With r2SCAN, we obtain for Ba₂Pd₄Sn₃Ge (P4̄m2) a formation energy of -0.71 eV per atom.
Calculations on CaCo₄As₁₂ (Im3̄) with r2SCAN yield a formation energy of -0.34 eV per atom.
Calculations on Mg₂ScCr₃Se₈ (R3̄m) with r2SCAN yield a formation energy of -1.21 eV per atom.
With rSCAN, we obtain for YScCdAg (F-43m) a formation energy of -0.33 eV per atom.
Calculations on Cs₂Te₂ (P6̄2m) with r²SCAN+rVV10 yield a formation energy of -1.06 eV per atom.
With r2SCAN, we obtain for MnNiCu₂ (I4̄m2) a formation energy of -0.08 eV per atom.
Calculations on SrCaSe₄ (C2/m) with MACE-MPA-0 (machine-learned potential) yield a formation energy of -1.27 eV per atom.
With r2SCAN, we obtain for Sc₃Co₂ZnIn₃ (P6̄) a formation energy of -0.38 eV per atom.
Calculations on Mg₃Hg₂ZnS₆ (P3m1) with TPSS (remark: doubtful: it includes the strain energy of another functional's geometry) yield a formation energy of -0.89 eV per atom.
Calculations on BaAs₂ (Pc) with r²SCAN+rVV10 yield a formation energy of -0.99 eV per atom.
Calculations on V₄CN (P3̄m1) with PBEsol yield a formation energy of -0.80 eV per atom.
Calculations on Ti₄TaS₅ (P6̄m2) with PBEsol yield a formation energy of -1.47 eV per atom.
With PET-OMAD-S (machine-learned potential), we obtain for CaYIr₂Rh₂ (Imm2) a formation energy of -0.59 eV per atom.
Calculations on delta-CsPbI3 (Pnma) with r²SCAN+rVV10 yield a formation energy of -1.20 eV per atom. When it is measured, the formation enthalpy is -538.9 kJ/mol (solution calorimetry in DMSO).
Calculations on RaPb₅Br₁₂ (C2/m) with r²SCAN+rVV10 yield a formation energy of -1.23 eV per atom.
With r2SCAN, we obtain for CoPd₅Cu₄ (P4/mmm) a formation energy of -0.09 eV per atom.
With r2SCAN, we obtain for CuZr2O5 (C2) a formation energy of -2.94 eV per atom.
Calculations on Ca₂Rh₃Zn (R3̄m) with PBEsol yield a formation energy of -0.43 eV per atom.
With r2SCAN, we obtain for Tb₂GeNbN₅ (Cmc2₁) a formation energy of -1.27 eV per atom.
Calculations on LiRuIn₂ (Fm3̄m) with PBEsol yield a formation energy of -0.16 eV per atom.
Calculations on Si₂BP (I4̄2d) with r2SCAN yield a formation energy of -0.20 eV per atom.
With r²SCAN+U, we obtain for K₂Cu(CO₃)₂ (Fdd2) a formation energy of -1.70 eV per atom.
Calculations on KSbSe₂ (P1̄) with r²SCAN+rVV10 yield a formation energy of -0.81 eV per atom.
Calculations on Cd₅Sn₃Se₈ (R3̄m) with optPBE-vdW yield a formation energy of -0.49 eV per atom.